CH7N7O4 in Pc, at 2 GPa by r2SCAN+D3(BJ) → volume 8.2 Å3/atom; vs experiment: CH7N7O4 (Pc) at ambient pressure: volume = 9.59 Å³/atom (293 K, diffraction)
LaCuNb2O7Cl in Pbam by r2SCAN+U → volume 14.8 Å3/atom
BaAu2Se2 in I41/amd by r2SCAN+rVV10 → volume 28.9 Å3/atom
VRh2Cu in P4/mmm by r2SCAN → volume 13.1 Å3/atom
MoSnS4 in I-4 by r2SCAN (remark: doubtful: two programs disagree under PBEsol) → volume 28.9 Å3/atom
CaAuZn2Ga in I4mm by PBEsol → volume 19.0 Å3/atom
Cu2In2Te3S in C2 by HSE06 → volume 28.1 Å3/atom
K3Na2AlF9 in P-3m1 by r2SCAN → volume 13.9 Å3/atom
BaSc2Se4 in Pnma by r2SCAN+rVV10 → volume 25.6 Å3/atom
La5As4Te in Immm by r2SCAN+rVV10 → volume 30.2 Å3/atom
B4PAs2Sb in Pmm2, biaxially strained by +1% in the (100) plane by PBEsol+D3(BJ) → volume 13.9 Å3/atom
Y2SeS2 in Immm by HSE06+D3 → volume 26.3 Å3/atom
AgAl5 in P-3m1 by r2SCAN → volume 16.1 Å3/atom
Y8C4Bi in C2/m by r2SCAN → volume 22.5 Å3/atom
SrPtSi2 in R-3m by HISS → volume 20.5 Å3/atom
HgCdSeTe in P3m1, -1.2% axial strain in the [1-100] direction by PET-MAD-S 1.6 (machine-learned potential) → volume 32.2 Å3/atom
Cu3Au-type PtNi3, +1.5% axial strain in the [110] direction by PBEsol → volume 11.7 Å3/atom
CuAlTe2 in I-42d, -0.75% axial strain in the [001] direction by PBEsol → volume 26.8 Å3/atom
DyTcB2 in Pnma by r2SCAN+rVV10 → volume 12.5 Å3/atom
SnRuIrO6 in P42nm by r2SCAN → volume 11.1 Å3/atom
B3As2N in Cmc21 by PBEsol → volume 10.6 Å3/atom
SrCaPt2Ge2Si4 in Amm2 by TPSS → volume 18.9 Å3/atom
Zn2Be3GeSi4N10 in Pmc21 by HSE06 → volume 9.2 Å3/atom
CS14 in R-3m, at 1.5 GPa by r2SCAN+D4 → volume 23.4 Å3/atom; vs experiment: CS14 (R-3m) at ambient pressure: volume = 25.30 Å³/atom (diffraction)